Calculated properties

Tl<sub>2</sub>Cu<sub>2</sub>NpS<sub>4</sub> [#12] by r2SCAN → electron effective mass m<sub>n</sub>* (density of states) 3.3 m_0, N<sub>C</sub> (300 K) 1.5e+20 per cm³, energy of the next same-spin conduction band above the lowest conduction band 0.01 eV, energy separation to the opposite-spin conduction band minimum 0.78 eV, m<sub>h</sub> 1.2 m_0, DOS effective mass m*<sub>DOS</sub> (holes) 1.4 m_0
Ca<sub>9</sub>La<sub>3</sub>Ni<sub>3</sub>Ti<sub>5</sub>TaN<sub>18</sub> [#42], double counting: fixed, bands: pbesol, kelvin: 600 by PBEsol+DMFT at 600 K with a fixed double counting → magnetic-ion contribution to the states at the poorer edge of the DMFT gap (0 if there is no gap or a wide band sets it) 0.00 %
BaMnGa<sub>2</sub>Ge [#123], (100) in-plane biaxial strain of +2.4% by PBEsol → density of states within about 0.2 eV of the Fermi energy 0.439 states/eV per atom, E<sub>strain</sub> 15.52 meV atom⁻¹, mean in-plane stress σ<sub>∥</sub> (positive = tensile) 4.796 GPa
L10 CoPd by r2SCAN → Pd NQCC (absolute value) 30.0 MHz, highest zero-field quadrupole resonance frequency of the Pd nuclei 9.00 MHz
La<sub>2</sub>Mg<sub>3</sub>Pd<sub>2</sub>Al [#8] by r2SCAN → La 5d orbital occupancy per atom 2.5, centroid of the occupied La 5d PDOS (E<sub>F</sub> = 0) -1.96 eV, La 4f orbital occupancy per atom 0.2, centroid of the occupied La 4f PDOS (E<sub>F</sub> = 0) -1.66 eV, Pd 4d orbital occupancy per atom 9.4, centroid of the occupied Pd 4d PDOS (E<sub>F</sub> = 0) -3.54 eV
Li2SnO3 [Cmmm], -1.2% uniaxial strain along [100] by DSH → calculated minimum direct band gap 6.104 eV
CsYCdSe<sub>3</sub> [#63], at the r2SCAN+rVV10 geometry by DD-RSH-CAM with spin-orbit coupling → calculated VBM–CBM gap 3.66 eV [experiment: optical gap = 2.54 eV (for light along the 11.1 Å axis, at an unstated temperature, by optical absorption, on a single crystal)]
SrMn<sub>2</sub>Cl<sub>6</sub> [#162] by r2SCAN+U+rVV10 → Néel temperature 9.3 K, MFA critical temperature T<sub>c</sub> 17 K, paramagnetic Curie–Weiss temperature 15 K, magnon bandwidth 3.4 meV, largest spin-wave velocity 0.17 km s⁻¹, velocity of the slowest spin waves 0.10 km s⁻¹
Y<sub>5</sub>As<sub>4</sub>P [#87] by r2SCAN → plasma frequency 1.73 eV, square root of the mean-square Fermi velocity 6.09 ×10⁵ m/s, ρ<sub>0</sub> × λ 102 ×10⁻¹⁶ Ω m², minimum plasma energy ħω_p 1.72 eV, plasma frequency along the direction where it is highest 1.73 eV, ρλ product along the best axis 101 ×10⁻¹⁶ Ω m²
IrPdB(210) slab [#43], top layer Ir<sub>2</sub>B<sub>2</sub>, then Pd by r2SCAN → direction-averaged surface stress (tensile positive) 1.4 N/m
Ce(HCO2)3 [R3m] by HSE06 → electronic contribution to the dielectric constant 2.86, optical refractive index 1.69, linear birefringence 0.015, reflectance in the transparent region below the gap 0.066, high-frequency polarizability α<sub>∞</sub> 12.4 Å³ per formula unit
Ti<sub>2</sub>RuGa<sub>2</sub> [#127] by r2SCAN → V/N 15.1 Å3/atom